First-principles data

ordered Mg$_{0.75}$Hg$_{0.25}$O (P4/nmm, no. 129) by DFT-PBEsol => min. optical phonon freq. at Γ (imag. as negative) -106.8 cm-1
ZrMnSe$_{3}$ (P2$_{1}$/m, no. 11) by r2SCAN+rVV10 => mean vibrational wavenumber of the Mn sublattice 138 cm-1, mean vibrational wavenumber of the Zr sublattice 147 cm-1, mean vibrational wavenumber of the Se sublattice 143 cm-1
ScZr2Pd2 (P4/mbm) by DFT-r2SCAN => free-carrier plasma frequency 2.68 eV, root mean square (RMS) electron velocity on the Fermi surface 2.43 ×10⁵ m/s, product of electrical resistivity ρ and carrier mean free path λ 17.9 ×10⁻¹⁶ Ω m², ħω_p,min 2.59 eV, maximum plasma frequency 2.73 eV, ρλ product along the best axis 17.0 ×10⁻¹⁶ Ω m²
pyrite-type ruthenium disulfide, negative charge carriers (e⁻) by r2SCAN + spin-orbit coupling (remark: The undoped crystal's own electrons and holes change the coefficient by 10 μV/K or more up to 10¹⁸ per cm³ at 900 K, and the second set's often at heavier doping and lower temperature too. Those values hang on the gap, and on giving electrons and holes the same relaxation time. r2SCAN usually makes a gap too narrow. HSE06 gives these bands a gap of 1.72 eV) => S (300 K, doping 1e+18 cm⁻³) -367 μV K⁻¹, S (300 K, doping 1e+19 cm⁻³) -180 μV K⁻¹, S (300 K, doping 1e+20 cm⁻³) -53 μV K⁻¹
chalcopyrite lithium indium selenide (I$\bar{4}$2d, no. 122) by r2SCAN and r2SCAN+rVV10 => largest component of the Pockels tensor 3.78 pm/V, max. electro-optic FOM (n³r) 45.9 pm/V, maximum electro-optic figure of merit n³r/ε (ε along the field) 5.39 pm/V
niobium trisulfide-I, Nb-site Mn (site 2 of 2), site fraction 1/8 by DFT-r2SCAN => computed max. energy gap near E$_{F}$ 0.291 eV, computed HOMO-LUMO energy gap ΔE$_{HL}$ 0.291 eV; vs experiment: undoped NbS3 (P-1): band gap 1.0 eV (photoconduction edge)
AgScTe2 (R3m) by r2SCAN+rVV10 => single-crystal elastic constant C11 74.6 GPa, single-crystal elastic constant C12 33.2 GPa, single-crystal elastic constant C13 43.9 GPa, single-crystal elastic constant C33 105 GPa, single-crystal elastic constant C44 9.4 GPa, single-crystal elastic constant C14 -3.6 GPa
AgErTe$_{2}$ (P$\bar{4}$2$_{1}$m, no. 113), for T = 300 K by r2SCAN+rVV10 => 50% thermal conductivity accumulation frequency at 100 nm grain size 32 cm-1, 90% thermal conductivity accumulation frequency at 100 nm grain size 89 cm-1